Computed values

Q: What does r2SCAN give for InSiTe3 [P-31m, No. 162] (+4.5% shear strain between [11-20] and [1-100])?
A: The computed E_g (direct) is 0.860 eV.

Q: What does r2SCAN give for a neutral vacancy on the C sublattice (site 1 of 3) in Ge2SiC [Pm, No. 6] (24-atom cell, from the pure elements)?
A: The ΔE_f is 0.32 eV.

Q: What does PET-OMat-S (machine-learned potential) give for Bi on the Ge site (next to 1 Ge and 3 Sn) in Sn5Ge5Si2 [Pm, No. 6] (1 in 10)?
A: The substitution energy is 0.63 eV.

Task: estimate the HSE06 result for Na2LiBiCl6 [R3, No. 146].
Answer: computed band-gap energy 5.04 eV

Q: What does r2SCAN give for Ca2MgScSe4 [P2/m, No. 10]?
A: The computed band-gap energy is 0.00 eV.

Q: What does r2SCAN+rVV10 give for La3AgSiSe7 [P63]?
A: The mass per unit volume is 5.95 g/cm³, the decomposition energy (negative if stable) is -45 meV atom⁻¹ and the cohesive energy per atom is 4.97 eV/atom.

Q: What does PET-OMAD-S+D3(BJ) (machine-learned potential) give for wurtzite BeO [P63mc, No. 186]?
A: The mean phonon thermal conductivity κ_ph at a temperature of 300 K is 373.5 W m⁻¹ K⁻¹, the lattice contribution to the thermal conductivity normal to the c axis at 300 K is 374.9 W m⁻¹ K⁻¹, the c-axis lattice thermal conductivity at 300 K is 370.9 W m⁻¹ K⁻¹ and the average κ_L at 300 K (isotopically pure) is 381.1 W m⁻¹ K⁻¹.
Experiment gives it a thermal conductivity of 250 W/(m K) (wurtzite, ceramic), a thermal conductivity of 370 W/(m K) (bromellite, in the basal plane) and a thermal conductivity of 209 W/(m K) (311 K).

Task: estimate the HSE06 result for Cu on the Ge site in a-Ge33.33O66.67 (mean over sites) (remark: this method failed its lab check; a learned potential made the glass; only 1 of 6 sites gave a value).
Answer: effective on-site correlation energy U at charge -1 1.25 eV

Task: estimate the r2SCAN result for CaPd6Sb4 [P-6m2, No. 187].
Answer: mass per unit volume 8.98 g/cm³, decomposition energy (negative if stable) 36 meV atom⁻¹, cohesive energy per atom 3.91 eV/atom and DOS at the Fermi level 0.38 per eV per atom

Task: estimate the r2SCAN result for ordered MnGa0.5Al0.5 [P4/mmm, No. 123].
Answer: average Bader volume of Mn 13.9 Å3, average Bader volume of Ga 17.0 Å3 and average Bader volume of Al 11.0 Å3

Q: What does a dielectric-dependent hybrid + spin-orbit coupling give for BaTi0.75Zr0.25O3/lead hafnate on NdScO3(001) (remark: this method failed a lab check: barrier for electrons)?
A: The E_c(second layer) - E_c(first layer) is 0.380 eV.

Q: What does HSE06 give for spinel Li2NiMn3O8?
A: The computed band-gap energy is 3.14 eV.

Task: estimate the r2SCAN result for Sr2Zn2Al [Immm, No. 71].
Answer: bare plasma frequency ω_pl 4.29 eV, v_F,rms 5.74 ×10⁵ m/s, resistivity–mean free path product (ρλ) 16.9 ×10⁻¹⁶ Ω m², min. plasma freq. 2.69 eV, maximum Drude plasma frequency 5.32 eV and ρ × λ (best axis) 10.6 ×10⁻¹⁶ Ω m²

Task: estimate the HSE06 + spin-orbit coupling result for n-type carriers in Li4Ba3Sb4 [Immm, No. 71].
Answer: Seebeck coefficient (1e+18 cm⁻³ doping, 600 K) -7 μV K⁻¹, Seebeck coefficient (1e+19 cm⁻³ doping, 600 K) -27 μV K⁻¹ and Seebeck coefficient (1e+20 cm⁻³ doping, 600 K) -112 μV K⁻¹

Task: estimate the r2SCAN+rVV10 result for I on the Se site (site 2 of 4) in Ta3RuSe8 [Cm, No. 8] (1 in 16).
Answer: lattice parameter along the a axis 6.838 Å, b 25.93 Å, cell parameter along the c axis 3.467 Å, doped-site bond distance d_avg, averaged over the 3 nearest neighbours 2.857 Å and relative variation of the volume per atom 2.645 %

Task: estimate the G0W0 from PBE result for CdCl2 [R-3m, No. 166] (on the r2SCAN+rVV10 structure).
Answer: computed lowest direct bandgap 5.73 eV
Experimentally, it has a band gap of 6.4 eV (single crystal, near-normal-incidence reflectance).

Task: estimate the r2SCAN result for VIr2Si3 [R3m, No. 160].
Answer: mass per unit volume 9.323 g/cm³, mean nearest-neighbour distance 2.454 Å, lattice parameter along the a axis 3.989 Å, cell parameter along the c axis 20.15 Å and avg. distance from Ir to its 8 NNs 2.469 Å

Q: What does PBEsol give for Ca3Hg2Ga [P4/mmm, No. 123]?
A: The density of states N(E) averaged over approximately E_F ± 0.2 eV is 0.507 states/eV per atom.

Q: What does HSE06 + spin-orbit coupling give for n-type carriers in CuCdAlTe3 [Cm, No. 8]?
A: The max. power factor/τ (T = 300 K) is 9.8 ×10¹⁰ W/(m K² s), the max. power factor/τ (T = 600 K) is 28 ×10¹⁰ W/(m K² s) and the max. power factor/τ (T = 900 K) is 46 ×10¹⁰ W/(m K² s).

Q: What does r2SCANh give for ordered Ba0.125Sr0.875Si2 [Pm, No. 6]?
A: The computed E_g (direct) is 1.323 eV.

Task: estimate the HSE06 result for Pr2Cu2O5 [Pbam, No. 55] (remark: 4f levels left out).
Answer: computed band-gap energy 3.17 eV

Task: estimate the r2SCAN+U result for Sr2Mn(BO3)2 [C2/m, No. 12].
Answer: u_rms(B) along a at 298 K 0.073 Å, root mean square displacement (RMSD) of B along the crystallographic b axis at 298 K 0.072 Å, rms displacement of B along c at 298 K 0.080 Å, u_rms(O) along a at 298 K 0.084 Å, root mean square displacement (RMSD) of O along the crystallographic b axis at 298 K 0.083 Å and rms displacement of O along c at 298 K 0.107 Å

Task: estimate the HSE06 result for ordered Zn0.5Cd0.5WSe4 [P2, No. 3] (remark: doubtful: it includes the strain energy of another functional's geometry).
Answer: formation enthalpy -0.16 eV/atom

Task: estimate the r2SCAN+rVV10 shifted to the HSE06 gap result for BaPuO2(TeO3)2 [C2/m].
Answer: absorption threshold for vertical transitions at α = 1 μm⁻¹ 2.92 eV, computed blueshift of the absorption onset from the bandgap 0.09 eV, absorption threshold for vertical transitions at α = 10 μm⁻¹ 3.85 eV, direct-transition absorption coefficient α(589 nm) 0.00 per μm and ideal solar cell efficiency for a 0.5 μm thick absorber with direct absorption only 4.5 %

Q: What does LDA give for Ir on the Fe site in quadruple perovskite YFe4Cu3O12 [Im-3, No. 204] (1 in 8)?
A: The density of states N(E) averaged over approximately E_F ± 0.4 eV is 0.599 states/eV per atom, the DOS spin polarization near E_F is -13.22 %, the total magnetic moment per cell is 19.8 μB and the maximum local spin moment is 2.911 μB.

Task: estimate the r2SCAN result for Sm2InGe2 [P4/mbm].
Answer: DOS at the Fermi level 0.42 per eV per atom

Task: estimate the r2SCAN result for ZrPdAl [P63/mmc, No. 194].
Answer: lightness in the CIE L*a*b* color space 79, CIE a* 2, colour coordinate b* 0.00 and chroma in the CIE L*a*b* colour space 2

Task: estimate the PET-OMat-S (machine-learned potential) result for Mg4TeSe3 [Pm-3m] (-1% biaxial strain in the (111) plane).
Answer: min. optical phonon freq. at Γ (imag. as negative) 51.04 cm-1

Q: What does r2SCAN give for Ti4Ni15Sb [P4/mmm]?
A: The formation enthalpy is -0.38 eV/atom.

Task: estimate the r2SCAN result for cubic perovskite BaRuO3 [Pm-3m, No. 221].
Answer: maximum local magnetic moment 1.23 μB, spontaneous magnetization 0.39 T, unsigned degree of spin polarisation at E_F 59 % and energy advantage of parallel spin alignment over the best alternative arrangement 24 meV per magnetic atom
Experiment gives it a saturation moment per atom of 0.16 μB (3C cubic perovskite).

Task: estimate the r2SCAN+rVV10 result for La2ThHfO7 [Cmcm, No. 63].
Answer: computed band-gap energy 4.08 eV

Q: What does r2SCAN give for Ca2Pd4ZnSn3 [P-4m2, No. 115]?
A: The formation enthalpy is -0.67 eV/atom.